Task: estimate the Boltzmann equation in r²SCAN, with Hf's mass set to 91.2 result for monoclinic hafnium molybdate in C2/c (temperature: 300, mass of: Hf, mass: 91.2).
Answer: orientation-averaged phonon thermal conductivity at 300 K from the Boltzmann transport equation using r²SCAN and a modified mass for one element 2.51 W/m·K, largest principal value of the r2SCAN BTE lattice thermal conductivity tensor at 300 K with the mass of one element artificially altered 3.01 W/m·K, lattice thermal conductivity along the least conductive direction at 300 K (BTE, r2SCAN, one element's atomic mass modified) 2.05 W/m·K, lattice thermal conductivity anisotropy κ_max/κ_min at 300 K with one element's mass changed (BTE, r2SCAN) 1.46, orientationally averaged lattice thermal conductivity κl at 300 K with monoisotopic elements and mass substitution on one species (Peierls–Boltzmann equation, r2SCAN) 2.52 W/m·K and mean phonon Γ/ω at 300 K (r2SCAN BTE, atomic mass of one species altered) 2.60 %

Task: estimate the r²SCAN result for orthorhombic Co5Al3 in Cmmm.
Answer: enthalpy of formation -0.38 eV per atom

Q: What does r²SCAN give for the (100) surface of B2 nickel monoaluminide (outermost layer half a layer of Al, subsurface Ni)?
A: The workfunction is 4.12 eV.
Experiment gives NiAl (Pm-3m) a work function of 4.8 eV (single crystal, (110) face).

Q: What does DD-RSH-CAM give for a Li atom occupying a Sr lattice site (Li(Sr)) in trigonal SrBi2O6 in P-31m?
A: The (3+/0) defect level above the top of the valence band is 2.33 eV, the (3+/0) defect level below the bottom of the conduction band is 1.74 eV, the acceptor ionization energy (0/1-) is 2.67 eV and the (0/1-) defect level below the bottom of the conduction band is 1.40 eV.

Q: What does r²SCAN give for tetragonal La4Pt3Ga16 in P4/mmm?
A: The Re εr at 633 nm wavelength is -2.1 and the imaginary part of the dielectric constant at a wavelength of 633 nm is 30.

Q: What does r²SCAN with HSE06 band edges give for a Cu-on-Bi antisite defect (Cu(Bi)) in monoclinic Bi2CuSbO6 in P21/c (remark: further charges may be stable)?
A: The acceptor ionization energy (0/1-) is 0.65 eV, the (0/1-) defect level below the bottom of the conduction band is 2.23 eV, the (1-/2-) defect level above the top of the valence band is 1.49 eV, the (1-/2-) defect level below the bottom of the conduction band is 1.39 eV, the (2-/4-) defect level above the top of the valence band is 2.11 eV and the (2-/4-) defect level below the bottom of the conduction band is 0.77 eV.

Q: What does r²SCAN+U give for monoclinic MgFeGe2O6 in C2/c (300 K)?
A: The phonon thermal conductivity is 10 W/m·K, the lattice contribution to thermal conductivity in the isotopically pure limit is 10 W/m·K, the κL at 100 nm grain size is 6.0 W/m·K, the lattice thermal diffusivity is 3.8 mm²/s, the volumetric specific heat at constant volume is 2.72 MJ/(m³ K) and the specific-heat-weighted anharmonic phonon linewidth in percent of frequency is 1.4.

Task: estimate the r²SCAN+rVV10 result for Au(111) on a MgGeN2(100) substrate.
Answer: shortest nearest-neighbour distance across the interface 2.16 Å and interface dipole 0.754 eV